Calculated properties

[r²SCAN with HSE06 band edges] Hg2(AsO4)F (space group C2/c), substitutional Si on the As site (remark: further charges may be stable): ε(0/−) − Ev = 0.74 eV, Ec − ε(0/−) = 1.47 eV
[r²SCAN with HSE06 band edges] 3R β-CuSCN (space group R3m), interstitial N, in equilibrium with the phases into which the crystal would decompose: charge-state +1 formation energy (EF at the VB maximum) = 2.96 eV, charge-state -2 formation energy (EF at the VB maximum) = 6.02 eV, charge-state -3 formation energy (EF at the VB maximum) = 8.33 eV
[r²SCAN] Y2MnS4 (space group Fd-3m), at 300 K: frequency at 50% cumulative lattice thermal conductivity for 100 nm grains = 59 cm⁻¹, frequency at 90% cumulative lattice thermal conductivity for 100 nm grains = 158 cm⁻¹
[LDA] hexagonal FeGe: average DOS within approximately ±0.2 eV of the Fermi level = 0.914 states/eV per atom, spin polarisation near the Fermi level = -65.23 %, maximum site-projected spin moment = 1.197 μ_B; vs measured: ordered moment = 1.67 μB (hexagonal, for Fe, 4.2 K)
[r²SCAN+rVV10] MnNbSe4 (space group P2/m): minimum manganese–selenium bond distance d_min = 2.53 Å, minimum niobium–selenium bond distance d_min = 2.57 Å
[r²SCAN] FeRh2Pt (space group I-4m2): ħω_p (intraband, unscreened) = 4.61 eV, lowest principal unscreened plasma frequency = 4.33 eV, negative of the ratio of the real to the imaginary part of the permittivity at 633 nm = 0.40, absorptance averaged over the solar spectrum in the opaque limit = 29 %, luminous transmittance of a 10 nm thick film = 10 %, spectral extent of optical hyperbolicity = 0.00 eV
[r²SCAN+rVV10] CuSbSe2 (space group Pnma): energy of exfoliation = 45.1 meV Å⁻², energy cost per atom of exfoliating a layer = 142 meV atom⁻¹, ionization potential (IP) of the isolated layer = 4.29 eV, electron affinity of the monolayer = 3.97 eV
[r²SCAN] La7Ni2Ag (space group P4/mbm): ⟨q_Bader⟩(La) = 0.68 e, ⟨q_Bader⟩(Ni) = -1.63 e, ⟨q_Bader⟩(Ag) = -1.51 e
[r²SCAN] β-SbO2 (space group C2/c), at 300 K: 100 × F_cubic/F_harmonic at classical thermal displacements = 13, percentage contribution of four-phonon processes to the scattering of heat-carrying phonons = 5, off-diagonal contribution to lattice thermal conductivity in percent = 3
[HSE] Ag2InGaSe4 (space group I-4), interstitial H: ε(+/0) − Ev = 1.17 eV, Ec − ε(+/0) = 0.01 eV
[r²SCAN] Sc3Ir4Sn (space group R-3m): average on-site force constant of Sc = 168 N/m, average on-site force constant of Ir = 144 N/m, average on-site force constant of Sn = 168 N/m
[r²SCAN+U+rVV10] Hg3VO2F6 (space group C2/m): enthalpy of formation = -1.89 eV atom⁻¹
[r²SCAN] Pd8AlSe2 (space group C2/m): calculated electronic band gap = 0.00 eV
[r²SCAN] CaRuGa2 (space group Pnma): 3d-projected local density of states at the Fermi level per eV per calcium atom = 0.30, 4d-projected local density of states at the Fermi level per eV per ruthenium atom = 0.72, 4s-projected local density of states at the Fermi level per eV per gallium atom = 0.031, 4p-projected local density of states at the Fermi level per eV per gallium atom = 0.36
[r²SCAN] Cu2HgSiS4 (space group I-42m): highest phonon frequency ω_max = 526 cm⁻¹, maximum longitudinal phonon frequency at the Gamma point = 521 cm⁻¹, centroid of the phonon DOS = 218 cm⁻¹, θD (from mean phonon frequency) = 419 K, largest frequency gap in the phonon band structure = 89 cm⁻¹, zero-point energy = 40.6 meV atom⁻¹
[r²SCAN+rVV10] Pb3P2S8 (space group P2_13): bulk modulus K = 25 GPa
[r²SCAN+rVV10] BaThAs2 (space group R-3m): effective hole mass parallel to the ab plane = 0.47 m_0, mh* along c = 0.82 m_0
[r²SCAN] CaNi4Cu (space group F-43m): L* = 82, CIELAB red-green coordinate a* = -2, CIELAB yellow-blue coordinate b* = 0.00, C*ab = 2
[HSE] CaGeO3 perovskite (space group Pnma), substitutional Tm on the Ca site (remark: 4f levels left out): ε(+/0) − Ev = 3.86 eV, Ec − ε(+/0) = 0.02 eV
[r²SCAN] PtAlSi (space group F-43m), (110) surface, ending in PtAlSi over PtAlSi: outward displacement of the outermost Pt atoms relative to the slab centre = -0.10 Å, outward displacement of the outermost Al atoms relative to the slab centre = -0.07 Å, outward displacement of the outermost Si atoms relative to the slab centre = -0.08 Å
[r²SCAN] Cd4Se3S (space group Pmn21): ρ = 5.34 g cm⁻³, energy above the lowest-energy combination of other phases = 2 meV atom⁻¹, cohesive energy per atom = 2.63 eV atom⁻¹
[HSE06+SOC] C6H4N10S2Zn (space group C2/c), holes (remark: The holes are so heavy that they may hop rather than move in bands, which the calculation assumes): thermoelectric power (TEP) at room temperature with doping of 1e+18 per cubic centimetre = 737 μV K⁻¹, thermoelectric power (TEP) at room temperature with doping of 1e+19 per cubic centimetre = 539 μV K⁻¹, thermoelectric power (TEP) at room temperature with doping of 1e+20 per cubic centimetre = 341 μV K⁻¹, thermoelectric power (TEP) at room temperature with doping of 1e+21 per cubic centimetre = 151 μV K⁻¹
[an estimate of Ce³⁺'s light (PBEsol ΔSCF and a learned potential's force constants)] BaCaSiO4 (space group Pnma) (remark: in a strongly distorted host): estimated ΔE_Stokes(Ce³⁺) = 0.32 eV, estimated bandwidth of each component of the Ce³⁺ emission doublet at room temperature = 226 meV
[r²SCAN+SOC] LaMg3As3 (space group R-3): spin-orbit split-off energy = 0.27 eV, magnitude of the valence-band spin splitting = 0.00 meV, spin-splitting parameter α of the valence band = 0.00 eV Å, conduction-band spin splitting Δc = 0.00 meV, conduction-band spin-splitting coefficient α = 0.00 eV Å